DFT results

Crystal	Space group	System	expt.	Theory	Computed bandgap [eV]
Mg3CuZn8	No. 160	-	-	r2SCAN	0.00
KPu(SO4)2	No. 2	-	-	HSE06	3.58
chalcopyrite AgGaSe2	No. 122	at 3 GPa	AgGaSe2 (I-42d) at ambient pressure: band gap = 1.83 eV (polycrystal, 10 K, photoluminescence)	HSE06	1.52
Nb6Mn6ZnGaSi4	No. 189	-	-	r2SCAN	0.00